## CdGaSbSe (R3m, rhombohedral)
PET-OMAD-S (machine-learned potential) results
third-law entropy at 298.15 K: 163.40 J/(mol K)

## Sc2AlN3 (P-3m1)
r²SCAN results
third-law entropy at 298.15 K: 83.22 J/(mol K)

## ZrNiSi$_{4}$ (R$\bar{3}$m, rhombohedral)
PBEsol results
third-law entropy at 298.15 K: 136.86 J/(mol K)

## hcp Ca (P63/mmc)
PET-OMAD-S (machine-learned potential) results
third-law entropy at 298.15 K: 42.35 J/(mol K)
measured: Ca (Fm-3m): standard entropy = 41.6 J/(mol K) (298.15 K, evaluated compilation)

## HfTiB$_{4}$ (P6/mmm, hexagonal)
PET-OMAD-S (machine-learned potential) results
third-law entropy at 298.15 K: 73.56 J/(mol K)

## hexagonal tripotassium bismuthide (K3Bi) (P6$_{3}$/mmc, hexagonal)
PET-OMAD-S (machine-learned potential) results
third-law entropy at 298.15 K: 213.96 J/(mol K)
measured: standard entropy = 198 J/(mol K) (298 K)

## HfSiC$_{2}$ (P6$_{3}$mc, hexagonal)
PBEsol results
third-law entropy at 298.15 K: 68.68 J/(mol K)

## RbLiSe (P4/nmm, tetragonal)
PBEsol results
third-law entropy at 298.15 K: 113.22 J/(mol K)

## IrRh (P$\bar{6}$m2, hexagonal)
PBEsol results
third-law entropy at 298.15 K: 68.56 J/(mol K)

## PdBaAs (P$\bar{6}$m2, hexagonal)
PBEsol results
third-law entropy at 298.15 K: 132.30 J/(mol K)

## TiMo$_{3}$ (P4/mmm, tetragonal)
PET-OMAD-S (machine-learned potential) results
third-law entropy at 298.15 K: 114.08 J/(mol K)

## RuCo$_{2}$Si$_{3}$ (P4/mmm, tetragonal)
PBEsol results
third-law entropy at 298.15 K: 159.30 J/(mol K)

## Ba$_{2}$SrO$_{3}$ (P$\bar{3}$m1, trigonal)
PET-OMAD-S (machine-learned potential) results
third-law entropy at 298.15 K: 207.84 J/(mol K)

## HfTiC$_{2}$ (P4/mmm, tetragonal)
PBEsol results
third-law entropy at 298.15 K: 65.20 J/(mol K)

## AlNbO4 (I41md)
r²SCAN results
third-law entropy at 298.15 K: 91.02 J/(mol K)

## TaRh (P4/mmm)
r²SCAN results
third-law entropy at 298.15 K: 76.28 J/(mol K)

## GaAlP$_{2}$ (P3m1, trigonal)
PET-OMAD-S (machine-learned potential) results
third-law entropy at 298.15 K: 98.52 J/(mol K)

## NaNbSe$_{2}$ (P6$_{3}$/mmc, hexagonal)
PET-OMAD-S (machine-learned potential) results
third-law entropy at 298.15 K: 126.96 J/(mol K)

## Ca2BiI (R-3m)
PBEsol results
third-law entropy at 298.15 K: 186.80 J/(mol K)

## Ca$_{2}$SeTe (P$\bar{6}$m2, hexagonal)
PBEsol results
third-law entropy at 298.15 K: 160.44 J/(mol K)

## hexagonal La2O3 (P-3m1)
PBEsol results
third-law entropy at 298.15 K: 130.10 J/(mol K)
measured: standard entropy = 127 J/(mol K) (trigonal)

## CaAl$_{2}$C$_{2}$ (P$\bar{3}$m1, trigonal)
r²SCAN results
third-law entropy at 298.15 K: 71.10 J/(mol K)

## L11 PtPd (R$\bar{3}$m, rhombohedral)
PET-OMAD-S (machine-learned potential) results
third-law entropy at 298.15 K: 74.62 J/(mol K)

## TiSe (P-6m2)
PET-OMAD-S (machine-learned potential) results
third-law entropy at 298.15 K: 53.04 J/(mol K)

## B$_{2}$PBi (R3m, rhombohedral)
PET-OMAD-S (machine-learned potential) results
third-law entropy at 298.15 K: 77.20 J/(mol K)

## BTaO4 (I41/amd)
r²SCAN results
third-law entropy at 298.15 K: 68.88 J/(mol K)

## Mg$_{2}$SnS$_{3}$ (P$\bar{3}$m1, trigonal)
PET-OMAD-S (machine-learned potential) results
third-law entropy at 298.15 K: 187.86 J/(mol K)

## ZrHfN$_{2}$ (P$\bar{6}$m2, hexagonal)
PET-OMAD-S (machine-learned potential) results
third-law entropy at 298.15 K: 78.72 J/(mol K)

## lead monoselenide (PbSe) (P6$_{3}$/mmc, hexagonal)
PET-OMAD-S (machine-learned potential) results
third-law entropy at 298.15 K: 104.84 J/(mol K)
measured: PbSe (NaCl type, Fm-3m): standard entropy = 24.5 cal/(mol K) (298 K)

## Sr3STe2 (P-3m1)
r²SCAN results
third-law entropy at 298.15 K: 252.66 J/(mol K)

## SrCa$_{2}$S$_{3}$ (P$\bar{3}$m1, trigonal)
PET-OMAD-S (machine-learned potential) results
third-law entropy at 298.15 K: 182.88 J/(mol K)

## SrMg$_{2}$P$_{2}$ (P$\bar{3}$m1, trigonal)
PBEsol results
third-law entropy at 298.15 K: 136.40 J/(mol K)